Simulation summary

[BLYP] Ti2GeC MAX phase: single-crystal elastic constant C33 = 258 GPa, single-crystal elastic constant C44 = 93.0 GPa, single-crystal elastic constant C66 = 91.1 GPa
[r²SCAN] perovskite IrSrO3: bulk modulus B0 = 190 GPa; vs experiment: bulk modulus = 187.1 GPa
[r²SCAN] Ce4N2Se3 (C2/c): mean atomic volume = 24.3 Å^3/atom
[r²SCAN] silver yttrium molybdate (No. 119): average Bader volume of Ag = 16.8 Å³, average Bader volume of Y = 12.4 Å³, average Bader volume of Mo = 10.9 Å³, average Bader volume of O = 15.7 Å³
[r2SCAN+rVV10] HfZrSeS5 (Pm): C44 = 18.3 GPa, C55 = 7.5 GPa, C66 = 32.9 GPa, C15 = 0.0 GPa, C25 = 1.1 GPa, C35 = 2.0 GPa
[r²SCAN] IrScSrO6 (No. 149), absolute temperature 300 K: cubic anharmonicity of the forces at classical thermal amplitudes as a percentage of the harmonic term = 17, 100 × τ_4ph⁻¹/τ_total⁻¹ for heat-carrying modes = 6, wave-like tunneling share of κL in percent = 6
[PBEsol] Al6NiRu5 (No. 123): bulk modulus B0 = 210 GPa
[r2SCAN+U] Sr2CoMoO6 (C2/m) (remark: has imaginary modes): maximum imaginary frequency in the phonon spectrum (given as negative) = -48 1/cm, highest phonon frequency ω_max = 804 1/cm